Computed values

Sb4As2Se3 (C2/m, No. 12); optB86b-vdW; theoretical band gap: 0.0 eV
CaMgSeS (Amm2, No. 38), uniaxially strained by -3.6% along [010], zero transverse strain; rSCAN; theoretical band gap: 3.0 eV
platinum digermanide (PtGe2) (Pnnm, No. 58); r2SCAN+rVV10; theoretical band gap: 0.0 eV; vs expt.: band gap = 0 eV (metallic, no gap)
ordered Mg0.5Hg0.5Se (Cm, No. 8); PBEsol+D3(BJ); theoretical band gap: 0.4 eV
iron orthosilicate olivine; r2SCAN+U; theoretical band gap: 2.5 eV
Ra2BaNb2O8 (C2/c, No. 15); HSE06; theoretical band gap: 5.8 eV
Pt2AuZn (Pmm2, No. 25); HSE12; theoretical band gap: 0.0 eV
Tl2TiCl5 (Pmmm, No. 47); HSE06; theoretical band gap: 2.6 eV
double perovskite calcium orthotellurate; r2SCAN+rVV10; theoretical band gap: 4.4 eV
BaAcNpO6 (P-31c, No. 163); r2SCAN; theoretical band gap: 1.4 eV
CsBiIn2Br6 (R3); TASK; theoretical band gap: 3.5 eV
Ba2GaIrO6 (Fm-3m, No. 225); r2SCAN; theoretical band gap: 0.0 eV
TiIr2Zn (P4/mmm, No. 123); optB88-vdW; theoretical band gap: 0.0 eV
NbSeS (R3m, No. 160); r2SCAN+rVV10; theoretical band gap: 0.2 eV
MgRh2Ga (Fm-3m); HSE06; theoretical band gap: 0.0 eV
Rb2SrCdP2 (Pmc21); r2SCAN+rVV10; theoretical band gap: 1.0 eV
Mn2InO5 (Pbam, No. 55); HSE06; theoretical band gap: 2.8 eV
RbCuHgF6 (Imma, No. 74); HSE06; theoretical band gap: 2.9 eV
Cs3YF6 (P2_1/c, No. 14); HSE06; theoretical band gap: 8.3 eV
Hf4PtPd (P4/mmm), -0.75% biaxial strain in the (001) plane; PBEsol; theoretical band gap: 0.0 eV
CdHg3Te4 (I-42m), +4.5% shear strain between [001] and [110]; HSE06; theoretical band gap: 0.2 eV
Sn4S2SeTe (P4mm); HSE06; theoretical band gap: 0.2 eV
AlRhZrO5 (Pbam, No. 55); r2SCAN; theoretical band gap: 1.7 eV
ordered CoCl0.5I2.5 (Amm2, No. 38); HSE06; theoretical band gap: 1.3 eV
In3GaAlAs5 (Cm, No. 8); AM05 (remark: doubtful: the gap is so narrow that the bands may be crossed or inverted); theoretical band gap: 0.1 eV
fluorite calcium fluoride, under uniaxial strain of -0.5% in the [111] direction; r2SCAN; theoretical band gap: 8.0 eV; vs expt.: unstrained CaF2 (Fm-3m): band gap = 11.8 eV
PrSmS3 (R-3, No. 148); HSE06 (remark: 4f levels left out); theoretical band gap: 3.4 eV
GeH2SI2 (Cmc21); r2SCAN+rVV10; theoretical band gap: 1.5 eV
Cr6N (P-31m, No. 162); r2SCAN+rVV10; theoretical band gap: 0.0 eV
Co2Pd (Pnma, No. 62); HSE06; theoretical band gap: 0.0 eV
(B2H4Br2)(H2) (P-1, No. 2); HSE06; theoretical band gap: 5.2 eV
Na2IrO3 (C2/m); LDA; theoretical band gap: 0.0 eV; vs expt.: band gap = 0.34 eV (monoclinic layered honeycomb, single crystal, 130 K, angle-integrated photoemission with in-situ potassium deposition)